Cu2InSn (Amm2) by DFT (r2SCAN) → formation energy 0.05 eV per atom
tetragonal La2MgIn5 (I4/mmm) by DFT (r2SCAN) → formation energy -0.55 eV per atom
monoclinic Cs6K4Pd3Pt2C10 (C2/m) by DFT (r2SCAN) → formation energy -0.10 eV per atom
tetragonal RbAgC2 (P4/mmm) by hybrid DFT (HSE06) (remark: doubtful: it includes the strain energy of another functional's geometry) → formation energy 0.34 eV per atom
Ni6Al5Sn (Cmmm) by DFT (r2SCAN) → formation energy -0.54 eV per atom
Al0.933B0.067N (P6_3mc), random alloy by DFT (r2SCAN) → formation energy -1.55 eV per atom
cubic Na6Bi2SC4O16 (Fd-3) by rev-vdW-DF2 (remark: doubtful: it includes the strain energy of another functional's geometry) → formation energy -1.64 eV per atom
triclinic CoSc2ZrO6 (P-1) by r2SCAN+U → formation energy -3.34 eV per atom
tetragonal TaRhNiLi (I-4m2) by hybrid DFT (HSE06) → formation energy -0.35 eV per atom
KMnHTe (Cmcm) by r2SCAN+rVV10 → formation energy -0.55 eV per atom
Cs3K3MgF8 (R-3m) by DFT (r2SCAN) → formation energy -3.06 eV per atom
CsInIBr (Pm) by r2SCAN+rVV10 → formation energy -1.21 eV per atom
monoclinic Y2RhGa3 (Cm) by DFT (r2SCAN) → formation energy -0.83 eV per atom
orthorhombic FeOCl (Pmmn) by DFT (PBE) → formation energy -1.05 eV per atom; vs measured: formation enthalpy = -411 kJ/mol (powder, 298.15 K, HCl solution calorimetry)
tetragonal ordered Hf0.5Zr1.5Cu (P4mm) by AM05 → formation energy -0.14 eV per atom
tetragonal RhNbO4 (I4_1md) by hybrid DFT (HSE06) → formation energy -1.99 eV per atom
tetragonal CdIn2GeAs4 (I-4) by rev-vdW-DF2 → formation energy -0.12 eV per atom
Ca4Pd3Si (Pmm2) by DFT (r2SCAN) → formation energy -0.65 eV per atom
tetragonal Ba2Ag3ZnGa4 (P-4m2) by DFT (r2SCAN) → formation energy -0.31 eV per atom
antiperovskite Fe3GaC by OFR2 → formation energy -0.04 eV per atom
Hg2SbP (R3m) by r2SCAN+rVV10 → formation energy 0.09 eV per atom
cubic Sr6PbO8 (Fm-3m) by DFT (r2SCAN) → formation energy -2.63 eV per atom
Cd0.625Mg0.375GeAs2 (I-42d), random alloy by r2SCAN+rVV10 → formation energy -0.21 eV per atom
monoclinic C6H8FeN8O2S2 (C2/c) by r2SCAN+rVV10 → formation energy -0.12 eV per atom